1. triclinic RbPCl₃F (space group P1, triclinic): HSE06 average volume per atom 32.0 Å^3/atom
2. BeZn4S3Te2 (space group R3m), +2% biaxial strain in the (10-10) plane: PBEsol average volume per atom 22.1 Å^3/atom
3. monoclinic Cs₄CdZnSn₂ (space group C2/m, monoclinic): LDA average volume per atom 39.9 Å^3/atom
4. AgNi3O2F6 (space group P2/m): r2SCAN+U average volume per atom 11.5 Å^3/atom
5. monoclinic SrSnBi₄ (space group C2/m, monoclinic): r2SCAN+rVV10 average volume per atom 33.6 Å^3/atom
6. RuPoBr6 (space group Fdd2): r2SCAN+rVV10 average volume per atom 31.1 Å^3/atom
7. monoclinic NbMoCr₃C₂ (space group Cm, monoclinic): HSE06 average volume per atom 10.5 Å^3/atom
8. LaTaO4 (space group I41/a): PET-OMat-S (machine-learned potential) average volume per atom 14.4 Å^3/atom [experiment: LaTaO4 (Cmc21): volume 13.63 Å³/atom (diffraction)]
9. orthorhombic Sr₃Pd₂Au₂Ge₄ (space group Immm, orthorhombic): r2SCAN average volume per atom 22.8 Å^3/atom
10. rhombohedral TlIO₃ (space group R3m, rhombohedral): PET-OMat-S (machine-learned potential) average volume per atom 19.8 Å^3/atom
11. hexagonal ordered In₀.₂₅Al₀.₇₅S (space group P6₃mc, hexagonal): rev-vdW-DF2 average volume per atom 22.8 Å^3/atom
12. trigonal RbPSe₃ (space group P3₁21, trigonal): r2SCAN+rVV10 average volume per atom 29.7 Å^3/atom [experiment: volume 29.22 Å³/atom (100 K, diffraction)]
13. hexagonal V₂MoSe₄Te₂ (space group P6̄m2, hexagonal): r2SCAN+rVV10 average volume per atom 23.0 Å^3/atom
14. Ni₀.₅Rh₀.₅Al (space group Pm3̄m, cubic), random alloy: r2SCAN average volume per atom 12.6 Å^3/atom
15. Pb6CdSnSe8 (space group P2/m), -1.5% uniaxial strain along [100]: PBEsol average volume per atom 27.1 Å^3/atom
16. rhombohedral Sb₂S₃ (space group R3̄c, rhombohedral): r2SCAN average volume per atom 28.1 Å^3/atom [experiment: Sb2S3 (Pnma): volume 24.25 Å³/atom (173 K, diffraction)]
17. orthorhombic KTlTe (space group Pnma, orthorhombic): r2SCAN+rVV10 average volume per atom 36.9 Å^3/atom
18. cubic Na₃LaO₃ (space group Pm3̄m, cubic): r2SCAN average volume per atom 16.4 Å^3/atom
19. C8H10N14O4 (space group P-1), -2% biaxial strain in the (001) plane: rVV10 average volume per atom 9.4 Å^3/atom [experiment: unstrained C8H10N14O4 (P-1): volume 9.96 Å³/atom (150 K, diffraction)]
20. triclinic RhInGa₃ (space group P1, triclinic): r2SCAN average volume per atom 19.4 Å^3/atom
21. orthorhombic Pt₅Ga₂Al (space group Pbam, orthorhombic): r2SCAN average volume per atom 14.8 Å^3/atom
22. monoclinic Na₂CuF₄ (space group P2₁/c, monoclinic): r2SCAN average volume per atom 12.6 Å^3/atom [experiment: volume 12.26 Å³/atom (diffraction)]
23. tetragonal V₂Pt₉In (space group P4/mmm, tetragonal): r2SCAN average volume per atom 15.2 Å^3/atom
24. tetragonal Y₅Cu₂Bi (space group I4/mcm, tetragonal): r2SCAN average volume per atom 25.9 Å^3/atom